Ba₂ZrGeO₆ in No. 123 by MACE-MPA-0 (machine-learned potential) → B0 144 GPa
La₆RuGa₂ in No. 189 by r2SCAN → B0 49 GPa
Co₃Si₂ in No. 164 by r2SCAN → B0 222 GPa
Pr₂O₂S in No. 164 by r2SCAN → B0 112 GPa
BaZnGeSe4 in Ama2 by r²SCAN+rVV10 → B0 32 GPa
Mn3F8 in Cc by r²SCAN+U+rVV10 → B0 30 GPa
Pb2SnGeTe4 in Cm by r²SCAN+rVV10 → B0 35 GPa
NiAgIn₄ in No. 123 by BLYP → B0 40 GPa
GaPSe₂S₂ in No. 5 by r²SCAN+rVV10 → B0 28 GPa
TiCu₈ in No. 139 by r2SCAN → B0 157 GPa
orthorhombic LaGaO3 in Pnma by vdW-DF-cx → B0 171 GPa [measured: bulk modulus 172 GPa (isothermal equation of state from diffraction to 2.2 GPa)]
Ni₄GaAl₃ in No. 146 by r2SCAN → B0 170 GPa
Ti₄Ir₇Ge₆ in No. 229 by r2SCAN → B0 220 GPa
Mg4PdPtGe2 in P-6m2 by r2SCAN → B0 91 GPa
Cu₂CdGeSe₂Te₂ in No. 1, P1 order with 50% unlike pairs by PET-MAD-S 1.6 (machine-learned potential) → B0 52 GPa
Ti₄PdCu in No. 65 by r2SCAN → B0 142 GPa
Cr4AlGa in Cmmm by PET-OMat-S (machine-learned potential) → B0 133 GPa
VOF₂ in No. 5 by r²SCAN+U → B0 31 GPa
Cr2WCo5 in Cmmm by PBEsol → B0 288 GPa
Rb₂PdF₆ in No. 164 by HSE06 → B0 21 GPa
NaNi₇Bi in No. 129 by r²SCAN+rVV10 → B0 61 GPa
Li₂TlP in No. 225 by PBEsol → B0 45 GPa
CsCl-type TiFe by r2SCAN → B0 207 GPa
CrCo3 in Pmmn by PBEsol (remark: doubtful) → B0 264 GPa
La₂Si₂O₇ in No. 1 by r2SCAN → B0 127 GPa
MnZn2Al in P4/mmm by r2SCAN → B0 104 GPa
Co₂ZnSi in No. 123 by r2SCAN → B0 197 GPa
TiRuAl in No. 63 by r2SCAN → B0 177 GPa
MnFeAl₂ in No. 123 by r2SCAN → B0 120 GPa
TaMnP in No. 62 by r2SCAN → B0 200 GPa
Si3GeS4Se4 in Imm2 by rVV10 → B0 21 GPa
Zr₂GaC in No. 166 by r2SCAN → B0 134 GPa